Calculations on α-KYW2O8 (absolute temperature 300 K) with DFT (r2SCAN) yield a lattice thermal conductivity (a) of 2.3 W/(m K), a lattice thermal conductivity (b) of 2.1 W/(m K) and a lattice thermal conductivity (c) of 3.2 W/(m K). Measurements on it find a thermal conductivity of 3.3 W/(m K) (295 K).
With hybrid DFT (HSE06), we obtain for an O(As) center in BaSr2As2 (space group P-3m1, #164) a transition level above valence band (+1/0) of 1.58 eV and a transition level below conduction band (+1/0) of 0.45 eV.
Calculations on the ScAu (110) surface (space group Pm-3m, #221) (film thickness 9.5 Å) with DFT (PBEsol) yield a density of states within about 0.2 eV of the Fermi level of 0.930 states/eV per atom.
With r2SCAN+rVV10, we obtain for NiHgF6 (space group R-3, #148) a volume of 12.1 Å³ per atom.
Calculations on Sc3HfGeSi7 (space group Pmm2, #25) with DFT (r2SCAN) yield a colour CIELAB (L*) of 78, a colour CIELAB (a*) of 1, a colour CIELAB (b*) of 5 and a colour CIELAB (C*) of 5.
Calculations on BaMnAl4 (space group Pmma, #51) with DFT (r2SCAN) yield an elastic constant (C44) of 30.0 GPa, an elastic constant (C55) of 31.8 GPa and an elastic constant (C66) of 57.8 GPa.
Calculations on ordered Hf0.5Zr0.5Au2 (space group P4/mmm, #123) with DFT (r2SCAN) yield a mean Bader basin volume (Hf) of 13.1 Å³, a mean Bader basin volume (Zr) of 13.5 Å³ and a mean Bader basin volume (Au) of 21.2 Å³.
With DFT (r2SCAN), we obtain for TaIr3Al2 (space group P4/mmm) (at 5 GPa) a volume of 13.9 Å³ per atom.
Calculations on BiCoRuO6 (space group P312, #149) with r2SCAN+U yield a mean Bader charge (Bi) of 2.22 e, a mean Bader charge (Co) of 1.56 e, a mean Bader charge (Ru) of 2.16 e and a mean Bader charge (O) of -0.99 e.
With hybrid DFT (HSE06), we obtain for CuAu-type CuInS2 (biaxially strained by +3% in the (110) plane) a lattice constant a of 3.933 Å, a lattice constant c of 5.689 Å, a density of 4.587 g/cm³, a mean distance to the nearest neighbour of 2.397 Å, a shortest distance from In to its first shell of neighbours of 2.491 Å and a longest distance from In to its first shell of neighbours of 2.491 Å. Experimentally, unstrained CuInS2 (chalcopyrite, I-42d) has a density of 4.75 g/cm³. Experimentally, unstrained CuInS2 (P-4m2) has a = 3.932, c = 5.498 Å (single crystal, single-crystal X-ray diffraction).
With DFT (r2SCAN), we obtain for BaFe2S3 (space group Pm, #6) a mean Bader basin volume (Ba) of 27.7 Å³, a mean Bader basin volume (Fe) of 11.6 Å³ and a mean Bader basin volume (S) of 27.9 Å³.
With hybrid DFT (HSE06), we obtain for CsKPdTe2 (space group Imm2, #44) a calculated band gap of 1.14 eV.
With DFT (r2SCAN), we obtain for La3TaO7 (space group P-1, #2) (absolute temperature 600 K) a frequency below which heat is carried (50%) of 56 cm-1 and a frequency below which heat is carried (90%) of 204 cm-1.
With DFT (r2SCAN), we obtain for LiCaO (space group P4/nmm, #129) a density of 2.26 g/cm³, an energy above competing phases of 62 meV/atom, a cohesive energy of 4.25 eV/atom and a states at Fermi level of 0.15 per eV per atom.
With r2SCAN+U, we obtain for SrMoF6 (space group P-1, #2) a formation energy of -3.32 eV per atom.
Calculations on Mg3Ga2 (space group R-3c, #167) with DFT (r2SCAN) yield a quadrupole coupling size (Ga) of 22.2 MHz and a highest NQR line (Ga) of 11.1 MHz.
Calculations on CrVSe3 (space group R-3) with DFT (r2SCAN) yield a quadrupole coupling size (V) of 6.09 MHz, a highest NQR line (V) of 1.31 MHz, a field gradient Vzz (Se) of -10.0 ×10²¹ V/m² and a field gradient's asymmetry (Se) of 0.42.
Calculations on Cu3AsTe2Se2 (space group C2) (+2% uniaxial strain along [001]) with DFT (r2SCAN) yield a volume of 24.0 Å³ per atom.
Calculations on K2TiCl4F (space group P4/mmm, #123) with r2SCAN+U+rVV10 yield an energy above hull of 0.0 meV/atom and a density of 2.32 g/cm³.
Calculations on CrTh2N3 (space group Immm, #71) (j: 0.4, double counting: following, bands: pbesol, kelvin: 600) with PBEsol+DMFT at 600 K with J = 0.4 eV yield a magnetic ions' share of the states at the poorer edge of the gap by DMFT, taken as 0 if there is no gap or a wide band sets it of 0.00 %.
Calculations on Ba2Zn3As2O2 (space group I4/mmm) with HSE06+SOC yield a undoped conductivity over relaxation time (600 K) of 0.00039 ×10¹⁸ per Ω m s and a undoped conductivity over relaxation time (900 K) of 0.017 ×10¹⁸ per Ω m s.
Calculations on ordered Hf1.5Ti0.5Pd (space group P4mm, #99) (biaxially strained by -2.4% in the (001) plane) with MACE-MPA-0 (machine-learned potential) yield an energy relative to the unstrained cell of 7.695 meV/atom and a mean in-plane stress, positive in tension of -2.724 GPa.
Calculations on a Sm(Ba) center in laurionite-type Ba(OH)I (defect formation energy minimized over growth conditions) with r2SCAN+rVV10 with HSE06 band edges yield a formation energy with Fermi level at valence band top (charge +1) of -1.24 eV, a formation energy with Fermi level at valence band top (charge -1) of 7.09 eV and a formation energy with Fermi level at valence band top (charge -2) of 12.55 eV.
With HSE06+SOC, we obtain for the ZnTe/CdS0.75Se0.25 interface on ZnTe(001) an electron barrier from the first layer into the second of -1.274 eV, a hole barrier from the first layer into the second of 1.025 eV, a calculated first layer's gap of 1.989 eV and a calculated second layer's gap of 1.740 eV.
With r2SCAN+rVV10, we obtain for ordered Mg0.5Cd0.5Te (space group Pmc21, #26) a percent change of axes for 1 percent of volume (a) of 0.34, a percent change of axes for 1 percent of volume (b) of 0.35 and a percent change of axes for 1 percent of volume (c) of 0.31.
Calculations on monolayer WSSe (S side down) on RuAl(110) with r2SCAN+rVV10 yield a unrelaxed work of separation of 1.32 J/m², a spacing of 2.37 Å, a work function of the contact of 4.84 eV and a change of vacuum level on adding the sheet of -0.852 eV.
With r2SCAN+U, we obtain for KMn8O16 (space group P-1, #2) a formation energy of -1.92 eV per atom.
With r2SCAN+rVV10, we obtain for RaCa4Te5 (space group C2/m, #12) a distance to the next valence band of 0.00 eV.
With r2SCAN+rVV10, we obtain for a-Zr0.39La0.22Si0.2Y0.19O1.8 (remark: a learned potential made the glass) a mean Born charge (La) of 4.20 e, a mean Born charge (O) of -2.35 e, a mean Born charge (Si) of 3.30 e, a mean Born charge (Y) of 3.84 e and a mean Born charge (Zr) of 4.88 e.
Calculations on holes in CaLa2O4 (space group Pnma) with r2SCAN+SOC yield a Seebeck coefficient at 600 K (doping 1e+18 per cm³) of 711 μV/K, a Seebeck coefficient at 600 K (doping 1e+19 per cm³) of 513 μV/K, a Seebeck coefficient at 600 K (doping 1e+20 per cm³) of 316 μV/K and a Seebeck coefficient at 600 K (doping 1e+21 per cm³) of 128 μV/K.
With DFT (r2SCAN), we obtain for Mg3Pt2 (space group Immm) a shear modulus of 39.8 GPa, a Young's modulus of 105 GPa, a Poisson ratio of 0.32, a density of 8.69 g/cm³, a hydrostatic bulk modulus of 96.3 GPa and a universal anisotropy index of 0.86.
With r2SCAN+rVV10, we obtain for ZnGa2Te2S2 (space group C2, #5) a shear modulus of 25.8 GPa, a Young's modulus of 65.0 GPa, a Poisson ratio of 0.26, a density of 4.89 g/cm³, a hydrostatic bulk modulus of 44.3 GPa and a universal anisotropy index of 0.99.